DFT-HSE06 run on orthorhombic Al3LaSrO7 (Cmm2) finished: calculated direct gap E_g^dir = 6.27 eV
DFT-HSE06 run on tetragonal SnScO2F (P4mm) finished: calculated direct gap E_g^dir = 3.61 eV, calculated band gap with SOC = 2.98 eV, calculated lowest direct energy gap with spin–orbit effects = 3.59 eV
DFT-r2SCAN run on TlSeO3 (P21/c) finished: calculated direct gap E_g^dir = 2.29 eV, calculated band gap with SOC = 2.01 eV
DFT-HSE06 run on triclinic NaHS4 (P-1) finished: calculated direct gap E_g^dir = 1.77 eV, calculated band gap with SOC = 1.76 eV
DFT-HSE06 run on monoclinic C16H18N2O3 (P21) finished: calculated direct gap E_g^dir = 4.27 eV, calculated band gap with SOC = 4.27 eV
DFT-HSE06 run on NaGaBiSb3 (Pnma) finished: calculated direct gap E_g^dir = 0.66 eV
GW (G0W0 from r²SCAN) run on tetragonal SnGa4Sb2Se (I-42m) finished: calculated direct gap E_g^dir = 0.61 eV, renormalisation factor Z at the valence-band maximum = 0.74, quasiparticle renormalization factor Z at the CBM = 0.75, calculated band gap with SOC = 0.49 eV, calculated lowest direct energy gap with spin–orbit effects = 0.49 eV
DFT-r2SCAN run on LaTaN3 (P21/c) finished: calculated direct gap E_g^dir = 0.86 eV, calculated band gap with SOC = 0.75 eV
DFT-HSE06 run on tetragonal In2AgAsTe2 (I-4m2) finished: calculated direct gap E_g^dir = 0.52 eV, calculated band gap with SOC = 0.32 eV
DFT-HSE06 run on orthorhombic SnThRbP3 (Cmcm) finished: calculated direct gap E_g^dir = 1.08 eV, calculated band gap with SOC = 1.07 eV
GW (G0W0 from r²SCAN) run on Al5O6(BO3) (Cmc21) finished: calculated direct gap E_g^dir = 8.35 eV, renormalisation factor Z at the valence-band maximum = 0.81, quasiparticle renormalization factor Z at the CBM = 0.88
SCAN run on orthorhombic MgCaSi (Pnma) finished: calculated direct gap E_g^dir = 0.15 eV [measured: band gap = 0.26 eV (photoemission)]
r²SCAN0 run on Cs6Lu8O12(O2)3 (P-1) finished: calculated direct gap E_g^dir = 4.57 eV, theoretical density = 7.14 g/cm^3
DFT-HSE06 run on clinopyroxene MgCaGe2O6 finished: calculated direct gap E_g^dir = 5.30 eV, calculated band gap with SOC = 5.17 eV
DFT-r2SCAN run on orthorhombic Y3Ba2Si2O8F5 (Pba2) finished: calculated direct gap E_g^dir = 5.63 eV
DFT-HSE06 run on orthorhombic Sb2O2Se (Pnnm) finished: calculated direct gap E_g^dir = 1.66 eV, theoretical density = 6.57 g/cm^3, formation energy ΔE_cp relative to the most competing phases = 156 meV atom⁻¹
DFT-HSE06 run on rhombohedral HoLiSe2 (R-3m) (remark: 4f levels left out) finished: calculated direct gap E_g^dir = 3.67 eV
DFT-HSE06 run on monoclinic ZnGe2F6 (C2/c) finished: calculated direct gap E_g^dir = 5.54 eV, calculated band gap with SOC = 5.42 eV
DFT-HSE06 run on rhombohedral K8OBr3Cl3 (R-3m) finished: calculated direct gap E_g^dir = 3.08 eV, calculated band gap with SOC = 3.08 eV
GW (G0W0 from r²SCAN) run on sillenite-type Bi12GeO20 finished: calculated direct gap E_g^dir = 4.17 eV, renormalisation factor Z at the valence-band maximum = 0.76, quasiparticle renormalization factor Z at the CBM = 0.82, calculated band gap with SOC = 3.49 eV, calculated lowest direct energy gap with spin–orbit effects = 3.76 eV [measured: optical gap = 3.0 eV (absorption edge, approximate)]
DFT-HSE06 run on AgNiFeF6 (P-31c) finished: calculated direct gap E_g^dir = 3.26 eV
DFT-HSE06 run on Ag2Si2O5 (I4/mcm) finished: calculated direct gap E_g^dir = 3.07 eV
DFT-HSE06 run on monoclinic Mn2MgAsO4 (C2/c) finished: calculated direct gap E_g^dir = 0.12 eV
DFT-HSE06 run on Ga2GeO4F2 (Pnma) finished: calculated direct gap E_g^dir = 5.06 eV, calculated band gap with SOC = 5.06 eV, theoretical density = 5.26 g/cm^3, formation energy ΔE_cp relative to the most competing phases = -40 meV atom⁻¹
DFT-HSE06 run on CsLiUSe3 (Cmcm) finished: calculated direct gap E_g^dir = 2.59 eV
DFT-HSE06 run on triclinic AuTeCl7 (P-1) finished: calculated direct gap E_g^dir = 2.86 eV, calculated band gap with SOC = 2.65 eV, calculated lowest direct energy gap with spin–orbit effects = 2.89 eV
DFT-r2SCAN run on tetragonal ZnCs3F5 (I4/mcm) finished: calculated direct gap E_g^dir = 5.19 eV
DFT-HSE06 run on Ca2CrNbO6 (P21/c) finished: calculated direct gap E_g^dir = 3.79 eV
DFT-HSE06 run on tetragonal Cs2GeBr2Cl4 (I4/mmm) finished: calculated direct gap E_g^dir = 2.63 eV, calculated band gap with SOC = 2.52 eV, calculated lowest direct energy gap with spin–orbit effects = 2.52 eV
DFT-HSE06 run on Hg(AsF6)Cl (C2) finished: calculated direct gap E_g^dir = 3.79 eV, calculated band gap with SOC = 3.67 eV, calculated lowest direct energy gap with spin–orbit effects = 3.75 eV
DFT-HSE06 run on YI3 (R-3) finished: calculated direct gap E_g^dir = 3.92 eV, calculated band gap with SOC = 3.32 eV, calculated lowest direct energy gap with spin–orbit effects = 3.71 eV
r²SCAN+U+rVV10 run on tetragonal MnTl2CsBr5 (I4/mcm) finished: calculated direct gap E_g^dir = 3.46 eV, calculated band gap with SOC = 3.16 eV